First-principles data

RbMnPaS₃ (Cmcm) was studied in r²SCAN+rVV10, where its sizes of spin moments (with spin-orbit coupling, Mn) equals 3.60 μB, its sizes of spin moments (with spin-orbit coupling, Pa) equals 0.77 μB and its net spin moment (with spin-orbit coupling) equals 3.06 μB per formula unit.
Pd₂Zn (I4/mmm) was studied in r²SCAN, where its plasma frequency equals 6.77 eV, its rms Fermi velocity equals 9.18 ×10⁵ m/s, its resistivity times mean free path equals 10.0 ×10⁻¹⁶ Ω m², its lowest plasma frequency equals 6.76 eV, its highest plasma frequency equals 6.79 eV and its resistivity times mean free path along best axis equals 9.83 ×10⁻¹⁶ Ω m².
HfTiMnCo (P4mm) was studied in r²SCAN (remark: metallic, and in good metals electrons carry most of the heat), where its bulk over shear modulus equals 1.94, its longitudinal sound speed equals 5.36 km/s, its transverse sound speed equals 2.96 km/s, its mean sound speed equals 3.30 km/s, its Debye temperature equals 405 K and its minimum lattice thermal conductivity equals 1.1 W/(m K).
Within r²SCAN, SmRhSn (P6̄2m) is found to have a mean linear thermal expansion (100 K) of 9.1 ppm/K, a mean linear thermal expansion (200 K) of 10.9 ppm/K, a mean linear thermal expansion (300 K) of 11.3 ppm/K, a mean linear thermal expansion (400 K) of 11.5 ppm/K, a mean linear thermal expansion (500 K) of 11.6 ppm/K and a mean linear thermal expansion (700 K) of 11.7 ppm/K.
Th₂GeSe (R3̄m) was studied in r²SCAN+rVV10, where its wavelength (dip in reflectance) equals 730 nm and its reflectance (dip in reflectance) equals 24 %.
Within r²SCAN, Nd2Ru3Ge5 (Ibam) is found to have a permittivity at 633 nm (ε1) of 9.3 and a permittivity at 633 nm (ε2) of 17.
La₂IrAu₃Ge₄ (P4mm) was studied in r²SCAN, where its superconducting temperature at other mu star (0.10) equals 0.94 K and its superconducting temperature at other mu star (0.16) equals 0.24 K.
Within r²SCAN, O3-type NaCrS2 (R-3m) is found to have a bulk modulus of 66 GPa.
Within r²SCAN, Fe₃Al₂Si₃ (P1̄) is found to have a volume of 12 Å³ per atom. Experimentally, it has a volume of 12.54 Å³/atom (293 K, diffraction).
C₁₄H₁₅NOS (Pc) was studied in r²SCAN+rVV10, where its quadrupole coupling size (N) equals 3.74 MHz, its highest NQR line (N) equals 3.09 MHz, its field gradient Vzz (S) equals -27.1 ×10²¹ V/m², its field gradient's asymmetry (S) equals 0.58, its quadrupole coupling size (S) equals 45.4 MHz and its highest NQR line (S) equals 24.0 MHz.
Within r²SCAN, the (101) surface of VAuGa (P4/nmm) (ending in Ga over V) is found to have an outer atoms move out from slab middle (Ga) of -0.26 Å.
KCr₃Te₃ (P6₃/m) was studied in r²SCAN, where its nearest neighbours (Cr–Te) equals 2.75 Å and its nearest neighbours (K–Te) equals 3.68 Å.
Within r²SCAN with spin–orbit coupling, Fe5IrSi2 (P-4m2) is found to have an orbital moments (spins along [110], Ir) of 0.000 μB.
Ta₂Nb₂Ru(0 0 1) surface (I4/mmm) (16.3 Å slab) was studied in HSE06, where its work function equals 4.2 eV.
Within r²SCAN, Ti₈FeAg₃ (P4/mmm) is found to have a colour CIELAB (L*) of 82, a colour CIELAB (a*) of -1, a colour CIELAB (b*) of 2 and a colour CIELAB (C*) of 2.
Within HSE06 with spin–orbit coupling, negative charge carriers (e⁻) in Ta₂Pt₃S₈ (Pbam) is found to have a Seebeck coefficient at 600 K (doping 1e+18 per cm³) of -620 μV/K, a Seebeck coefficient at 600 K (doping 1e+19 per cm³) of -422 μV/K, a Seebeck coefficient at 600 K (doping 1e+20 per cm³) of -228 μV/K and a Seebeck coefficient at 600 K (doping 1e+21 per cm³) of -46 μV/K.